Crystal  Space group  Case  Method  Atomic volume [Å^3/atom]  experiment
YLuInSc3Pd6  No. 44  -  optPBE-vdW  19.2  -
TlTmTe2  R-3m  -  r²SCAN  34.1  -
Zr5Sb3N  P63/mcm  -  r²SCAN  19.7  -
CBrN  No. 59  P = 1.5 GPa  PBEsol+D3(BJ)  18.0  -
Sc6BC  No. 10  +1.6% isotropic strain within the (001) plane  r²SCAN  21.2  -
La2ScPd4Sb3 (lanthanum scandium palladium antimonide)  No. 115  -  r²SCAN  22.7  -
MnFeCo2Ni4  Pmm2  -1.5% biaxial strain in the (001) plane  MEAM (force field)  11.1  -
half-Heusler MnRhSb  -  -  r²SCAN  18.9  volume = 19.34 Å³/atom (diffraction)
Ga3PBi2  P4/mmm  -  PET-OMAD-S (machine-learned potential)  21.9  -
Co3Ga  P4/mmm  -  r²SCAN  11.5  -
BiFePaO5 (bismuth iron protactinium oxide)  No. 15  -  r2SCAN+U  14.7  -
intermetallic WCo  No. 51  -  r²SCAN  12.8  -
DySb2AsSe5S  No. 11  -  r2SCAN+rVV10  25.8  -
Pb5Se4Te  No. 166  P = 2 GPa  r²SCAN  29.4  -
K3Y3HfSe8 (potassium yttrium hafnium selenide)  No. 166  -  r2SCAN+rVV10  29.6  -
Mn5Co6Si (manganese cobalt silicide)  No. 71  -  r²SCAN  11.3  -